## lead chloroiodide (space group P4/nmm, no. 129)
r2SCAN results
electronic permittivity: 6.61

## SnAlCuS₄ (space group Imma, no. 74)
r2SCAN, from the elastic constants results
longitudinal sound speed of a polycrystal: 5.90 km/s
shear sound speed of a polycrystal: 3.25 km/s
Debye temperature from the elastic constants: 400 K

## TaN (space group I41md)
r2SCAN results
energy of formation: -1.30 eV per atom
measured: TaN (phase not stated): formation enthalpy = -243.3 kJ/mol, or -1.261 eV/atom (298 K)

## PtCa₂H₄ (space group I4/mmm, no. 139)
HSE06 results
theoretical least direct gap: 1.02 eV

## AlRe₂Ta (space group Fm3̄m, no. 225)
r2SCAN results
volume: 15.2 Å³ per atom

## CoBeO₃ (space group R3m, no. 160), double counting: following, kelvin: 600
PBEsol+DMFT at 600 K, paramagnetic results
paramagnet's gap by DMFT: 0.0 eV
mass enhancement by DMFT: 1.5
electronic heat capacity coefficient γ by DMFT, per formula unit: 19.8 mJ/(mol K²)
paramagnet's largest lasting local moment along one axis by DMFT: 0.5 μB
largest instantaneous local moment along one axis by DMFT: 1.48 μB

## Mg3V2O5 (space group P21/m)
r2SCAN results
net moment: 0.00 μB per atom

## Rb4Sn9 (space group I4mm)
r2SCAN results
density: 4.28 g/cm³
cohesive energy: 2.74 eV/atom

## zinc-blende GaP (space group F-43m), +2.4% biaxial strain in the (001) plane, other dimensions held
LDA results
hole mass (harmonic mean over directions): 0.168 m_e
measured: unstrained GaP (F-43m): hole mass = 0.5 m_e (mean value)

## PdLaSb (space group P6₃/mmc, no. 194), nonmagnetic calculation
r2SCAN results
energy of formation: -1.27 eV per atom

## TaBiS₂Se₂ (space group Cm, no. 8), nanosheet, 1L nanosheet
PBE+D3(BJ) results
cleavage energy: 0.42 J/m²

## CsCu4As2 (space group R-3m)
r2SCAN results
spin polarisation of the current, negative for the minority spin: 0.0 %

## Fe₄Ni₃Li₄O₁₁ (space group I4mm, no. 107)
r2SCAN+U results
largest atomic moment: 3.78 μB
magnetisation: 0.00 T
size of the spin polarisation at Fermi level: 0.0 %
lead of parallel spins over the best other order: -135 meV per magnetic atom

## Be₁₁C₄N₂ (space group R3̄m, no. 166)
diffusion Monte Carlo on cohesion (with LDA's fixed nodes) results
cohesive energy by diffusion Monte Carlo: 5.03 eV per atom

## Sn₆Mn₆Mg (space group P6/mmm, no. 191)
WC results
density of states within about 0.4 eV of the Fermi level: 0.730 states/eV per atom
spin polarisation near the Fermi level: -17.32 %
largest spin moment on one atom: 2.693 μB
measured: ordered moment = 2.32 μB (powder, for Mn, 2 K, neutron diffraction)

## Ba3WN4 (space group Pbca)
r2SCAN results
energy of formation: -1.14 eV per atom

## InGeO₃ (space group P3̄1m, no. 162)
r2SCAN results
density: 5.32 g/cm³
energy above competing phases: 19 meV/atom
cohesive energy: 4.69 eV/atom

## Ga₂OsLi₂ (space group R3̄m, no. 166)
r2SCAN results
energy of formation: -0.22 eV per atom

## Cu (space group Fm-3m), +3% uniaxial strain along [111]
LDA (VWN) results
resistivity times mean free path, ρλ (in the basal plane): 6.578 10⁻¹⁶ Ω m²
resistivity times mean free path, ρλ (along c): 6.654 10⁻¹⁶ Ω m²

## α-ThSi2-type lanthanum disilicide (space group I4₁/amd, no. 141)
PBEsol results
density of states within about 0.2 eV of the Fermi level: 0.512 states/eV per atom
shear modulus (Hill average): 39.16 GPa
Young's modulus (Hill average): 102.0 GPa
elastic constant C11: 121.5 GPa
elastic constant C12: 50.51 GPa
elastic constant C13: 76.46 GPa

## AlB2-type magnesium diboride, uniaxially strained by -0.8% along [0001]
LDA results
density of states within about 0.2 eV of the Fermi level: 0.234 states/eV per atom
mean Fermi velocity: 8.391 10⁵ m/s

## Li2Co3O6 (space group C2/m), double counting: fixed, kelvin: 600
PBEsol+DMFT at 600 K with a fixed double counting results
magnetic ions' share of the states at the poorer edge of the gap by DMFT, taken as 0 if there is no gap or a wide band sets it: 0.0 %

## UHgO₄ (space group Cmmm, no. 65)
HSE06 results
theoretical band gap: 3.42 eV

## VTeSe (space group P3m1, no. 156), nanosheet, layer count 3
LDA results
net moment: 0.14 μB per atom